Computed values

NaBaSeF (No. 129) by N12 => volume 24 Å³/atom
Zn2ZrS4 (No. 162) by r2SCAN+rVV10 => volume 21 Å³/atom
KGaGeO4 (I-4), -2% uniaxial strain along [110] by DFT (PBEsol) => volume 16 Å³/atom
half-Heusler ZrCoSb (F-43m) by DFT (r2SCAN) => volume 19 Å³/atom
YNbO4 (No. 141) by hybrid DFT (HSE06) => volume 14 Å³/atom; vs expt.: YNbO4 (C2/c): volume 12.36 Å³/atom (diffraction)
TiS2 (R3m) by r2SCAN+D3(BJ) => volume 19 Å³/atom; vs expt.: TiS2 (C2/m): volume 39.12 Å³/atom (diffraction)
Na4FeH6 (No. 128) by DFT (r2SCAN) => volume 12 Å³/atom
ordered Cd0.5Zn0.5PbAs2 (No. 82) by DFT (r2SCAN) => volume 28 Å³/atom
NaAuF2 (No. 166) by PET-MAD-S 1.6 (machine-learned potential) => volume 15 Å³/atom
Ag2HgSiTeSe3 (No. 8) by r2SCAN+rVV10 => volume 26 Å³/atom
Na2AgBr2Cl (No. 139) by r2SCAN+rVV10 => volume 24 Å³/atom
La2Sc2Mg15 (No. 166) by DFT (r2SCAN) => volume 25 Å³/atom
Cd2HgZn3Se6 (P3m1) by r2SCAN+SOC => volume 26 Å³/atom
BaInAlTe4 (No. 125) by r2SCAN+rVV10 => volume 37 Å³/atom
La2YMg (No. 44) by DFT (r2SCAN) => volume 33 Å³/atom
Cs2InF5 (P4/mmm), +1.5% biaxial strain in the (001) plane by hybrid DFT (HSE06) => volume 25 Å³/atom